* Cl₂NbO (Pmn2₁, #31): r2SCAN meta-GGA mass density 3.49 g cm⁻³, formation energy ΔE_cp relative to the most competing phases -39 meV per atom, cohesive energy 5.04 eV atom⁻¹
* LiBiTiSnO6 (R3), 2 + 2 superlattice: MACE-MPA-0 (machine-learned potential) cell volume per atom 12.3 Å³/atom
* SrAgSb (P4/nmm): r²SCAN+rVV10 cell volume per atom 27.8 Å³/atom; vs experiment: SrAgSb (P63/mmc): volume 27.93 Å³/atom (diffraction)
* RbLuTe2 (R-3m): DFT-LDA average electron effective mass 0.42 m_e
* Li2Y2CdTe5 (P3m1): HSE06 hybrid DFT calculated E_g (direct) 2.52 eV
* H₆LiMnSr₂ (Fm3̄m, #225): HSE06 hybrid DFT calculated band gap 3.35 eV
* KCa2(HPO4)(H2PO4)3·2H2O (P1): r2SCAN meta-GGA E_f -1.98 eV atom⁻¹
* AuI (P4₂/ncm, #138): r²SCAN+rVV10 net spin moment 0.00 Bohr magnetons per atom
* CdIn₂Te₃ (P3m1, #156): r²SCAN+rVV10 E_f -0.40 eV atom⁻¹
* Cr3Pt (Pm-3n): GGA-PBE E_f -0.07 eV atom⁻¹
* h-BN (P6₃/mmc, #194): HSE06 hybrid DFT calculated E_g (direct) 6.06 eV; vs experiment: BN (hexagonal (h-BN), P63/mmc): smallest direct gap 6.4 eV (film, 300 K, photocurrent spectroscopy)
* Cl₉PSe (P4/nmm, #129): r²SCAN+D4 E_f -0.66 eV atom⁻¹